Simulation summary

According to r2SCAN+rVV10, CsYIn2Cl6 (R3, No. 146) has a principal EFG component Vzz at the Cs site of 7.68 ×10²¹ V/m², a quadrupole asymmetry parameter for cesium of 0.00, a magnitude of the Cs quadrupole coupling constant of 0.637 MHz, a highest-frequency Cs NQR line of 0.136 MHz, a principal EFG component Vzz at the Y site of -0.046 ×10²¹ V/m² and a quadrupole asymmetry parameter for yttrium of 0.00. According to r2SCAN meta-GGA, BaAl2(P2O7)2 (P-1, No. 2) has a principal EFG component Vzz at the Ba site of 15.3 ×10²¹ V/m², a quadrupole asymmetry parameter for barium of 0.68, a magnitude of the Ba quadrupole coupling constant of 87.1 MHz, a highest-frequency Ba NQR line of 46.8 MHz, a principal EFG component Vzz at the Al site of -0.36 ×10²¹ V/m² and a quadrupole asymmetry parameter for aluminum of 0.23. According to r2SCAN+rVV10, Rb6ReP4 (P63mc, No. 186) has a principal EFG component Vzz at the Re site of -1.54 ×10²¹ V/m², a quadrupole asymmetry parameter for rhenium of 0.00, a magnitude of the Re quadrupole coupling constant of 72.4 MHz and a highest-frequency Re NQR line of 21.7 MHz. At the r2SCAN meta-GGA level, Sc3ZrFe8 (R3m, No. 160) shows a principal EFG component Vzz at the Zr site of -0.16 ×10²¹ V/m², a quadrupole asymmetry parameter for zirconium of 0.00, a magnitude of the Zr quadrupole coupling constant of 0.694 MHz and a highest-frequency Zr NQR line of 0.208 MHz. According to r2SCAN meta-GGA, NiAu5Ga4 (C2/m) has a principal EFG component Vzz at the Ni site of -1.42 ×10²¹ V/m², a quadrupole asymmetry parameter for nickel of 0.93, a magnitude of the Ni quadrupole coupling constant of 5.57 MHz and a highest-frequency Ni NQR line of 3.16 MHz. According to r2SCAN+U+rVV10, chromium(II) bromide (C2/m, No. 12) has a principal EFG component Vzz at the Cr site of -5.28 ×10²¹ V/m², a quadrupole asymmetry parameter for chromium of 0.06, a magnitude of the Cr quadrupole coupling constant of 19.2 MHz, a highest-frequency Cr NQR line of 9.59 MHz, a principal EFG component Vzz at the Br site of -12.1 ×10²¹ V/m² and a quadrupole asymmetry parameter for bromine of 0.31. At the r2SCAN meta-GGA level, Sr(AsF6)F (P-1, No. 2) shows a principal EFG component Vzz at the Sr site of 7.61 ×10²¹ V/m², a quadrupole asymmetry parameter for strontium of 0.43, a magnitude of the Sr quadrupole coupling constant of 56.2 MHz, a highest-frequency Sr NQR line of 9.22 MHz, a principal EFG component Vzz at the As site of -3.64 ×10²¹ V/m² and a quadrupole asymmetry parameter for arsenic of 0.06. According to r2SCAN meta-GGA, La2Pt4Ge3P (Pm, No. 6) has a principal EFG component Vzz at the P site of 1.40 ×10²¹ V/m² and a quadrupole asymmetry parameter for phosphorus of 0.03. According to r2SCAN+U, Ba3Mn2V4O14F2 (C2/m) has a principal EFG component Vzz at the Mn site of -2.96 ×10²¹ V/m², a quadrupole asymmetry parameter for manganese of 0.82, a magnitude of the Mn quadrupole coupling constant of 23.6 MHz, a highest-frequency Mn NQR line of 6.43 MHz, a principal EFG component Vzz at the F site of 2.42 ×10²¹ V/m² and a quadrupole asymmetry parameter for fluorine of 0.42. At the r2SCAN meta-GGA level, MnRhIr2 (I4/mmm) shows a principal EFG component Vzz at the Mn site of -0.66 ×10²¹ V/m², a quadrupole asymmetry parameter for manganese of 0.00, a magnitude of the Mn quadrupole coupling constant of 5.23 MHz, a highest-frequency Mn NQR line of 1.57 MHz, a principal EFG component Vzz at the Rh site of -1.50 ×10²¹ V/m² and a quadrupole asymmetry parameter for rhodium of 0.00. According to r2SCAN meta-GGA, Ce2RhN3 (Immm, No. 71) has a principal EFG component Vzz at the Rh site of -4.24 ×10²¹ V/m² and a quadrupole asymmetry parameter for rhodium of 0.25. According to r2SCAN meta-GGA, YZrIr2Ga4 (Amm2, No. 38) has a principal EFG component Vzz at the Y site of -7.49 ×10²¹ V/m², a quadrupole asymmetry parameter for yttrium of 0.63, a principal EFG component Vzz at the Zr site of -8.11 ×10²¹ V/m², a quadrupole asymmetry parameter for zirconium of 0.60, a magnitude of the Zr quadrupole coupling constant of 34.5 MHz and a highest-frequency Zr NQR line of 9.77 MHz. According to r2SCAN meta-GGA, VCr2C (Cmcm) has a principal EFG component Vzz at the V site of 1.81 ×10²¹ V/m², a quadrupole asymmetry parameter for vanadium of 0.31, a magnitude of the V quadrupole coupling constant of 2.28 MHz, a highest-frequency V NQR line of 0.484 MHz, a principal EFG component Vzz at the Cr site of 1.68 ×10²¹ V/m² and a quadrupole asymmetry parameter for chromium of 0.78. At the r2SCAN+rVV10 level, La6AgTe8 (R-3, No. 148) shows a principal EFG component Vzz at the Ag site of 0.02 ×10²¹ V/m², a principal EFG component Vzz at the La site of -3.91 ×10²¹ V/m², a quadrupole asymmetry parameter for lanthanum of 0.54, a magnitude of the La quadrupole coupling constant of 19.5 MHz and a highest-frequency La NQR line of 4.05 MHz. At the r2SCAN meta-GGA level, YNiAl (Pnma, No. 62) shows a principal EFG component Vzz at the Al site of -1.20 ×10²¹ V/m², a quadrupole asymmetry parameter for aluminum of 0.39, a magnitude of the Al quadrupole coupling constant of 4.26 MHz and a highest-frequency Al NQR line of 1.24 MHz. According to r2SCAN+rVV10, Ca3Sn2S7 (P63, No. 173) has a principal EFG component Vzz at the Ca site of 0.75 ×10²¹ V/m², a quadrupole asymmetry parameter for calcium of 0.97, a magnitude of the Ca quadrupole coupling constant of 0.736 MHz and a highest-frequency Ca NQR line of 0.142 MHz. At the r2SCAN meta-GGA level, Ce6PSe3S2 (C2/m) shows a principal EFG component Vzz at the P site of 0.13 ×10²¹ V/m², a quadrupole asymmetry parameter for phosphorus of 0.29, a principal EFG component Vzz at the S site of 0.15 ×10²¹ V/m², a quadrupole asymmetry parameter for sulfur of 0.04, a magnitude of the S quadrupole coupling constant of 0.251 MHz and a highest-frequency S NQR line of 0.125 MHz. At the r2SCAN+rVV10 level, Ba2AsI (R-3m, No. 166) shows a principal EFG component Vzz at the Ba site of 3.44 ×10²¹ V/m², a quadrupole asymmetry parameter for barium of 0.00, a magnitude of the Ba quadrupole coupling constant of 19.6 MHz, a highest-frequency Ba NQR line of 9.81 MHz, a principal EFG component Vzz at the As site of 3.04 ×10²¹ V/m² and a quadrupole asymmetry parameter for arsenic of 0.00. According to r2SCAN meta-GGA, vanadium pentoxide (C2/m, No. 12) has a principal EFG component Vzz at the V site of -1.18 ×10²¹ V/m², a quadrupole asymmetry parameter for vanadium of 0.65, a magnitude of the V quadrupole coupling constant of 1.49 MHz and a highest-frequency V NQR line of 0.305 MHz. Measurements on V2O5 (Pmmn) find a field gradient asymmetry of 0.04 (for V, by nuclear magnetic resonance, on a single crystal) and a quadrupole coupling of 0.805 MHz (for V, for ⁵¹V, by nuclear magnetic resonance, on a single crystal). At the r2SCAN meta-GGA level, ZrTi6Sn6 (P6/mmm, No. 191) shows a principal EFG component Vzz at the Zr site of -3.88 ×10²¹ V/m², a quadrupole asymmetry parameter for zirconium of 0.00, a magnitude of the Zr quadrupole coupling constant of 16.5 MHz, a highest-frequency Zr NQR line of 4.96 MHz, a principal EFG component Vzz at the Ti site of -3.87 ×10²¹ V/m² and a quadrupole asymmetry parameter for titanium of 0.52. According to r2SCAN+rVV10, NaAuPo (Pnma, No. 62) has a principal EFG component Vzz at the Na site of 0.195 ×10²¹ V/m², a quadrupole asymmetry parameter for sodium of 0.94, a magnitude of the Na quadrupole coupling constant of 0.491 MHz, a highest-frequency Na NQR line of 0.280 MHz, a principal EFG component Vzz at the Po site of -80.7 ×10²¹ V/m² and a quadrupole asymmetry parameter for polonium of 0.88. At the r2SCAN meta-GGA level, LaScTaIr2 (I-4m2, No. 119) shows a principal EFG component Vzz at the La site of 5.84 ×10²¹ V/m², a quadrupole asymmetry parameter for lanthanum of 0.00, a magnitude of the La quadrupole coupling constant of 29.1 MHz, a highest-frequency La NQR line of 6.24 MHz, a principal EFG component Vzz at the Sc site of 4.87 ×10²¹ V/m² and a quadrupole asymmetry parameter for scandium of 0.00. At the r2SCAN+rVV10 level, Sr2LaPaP4 (P2/m, No. 10) shows a principal EFG component Vzz at the La site of 5.80 ×10²¹ V/m², a quadrupole asymmetry parameter for lanthanum of 0.57, a magnitude of the La quadrupole coupling constant of 28.9 MHz and a highest-frequency La NQR line of 5.98 MHz. At the r2SCAN meta-GGA level, SrCa2Zn (Immm, No. 71) shows a principal EFG component Vzz at the Sr site of -3.57 ×10²¹ V/m², a quadrupole asymmetry parameter for strontium of 0.18, a magnitude of the Sr quadrupole coupling constant of 26.4 MHz, a highest-frequency Sr NQR line of 4.38 MHz, a principal EFG component Vzz at the Ca site of 1.43 ×10²¹ V/m² and a quadrupole asymmetry parameter for calcium of 0.14.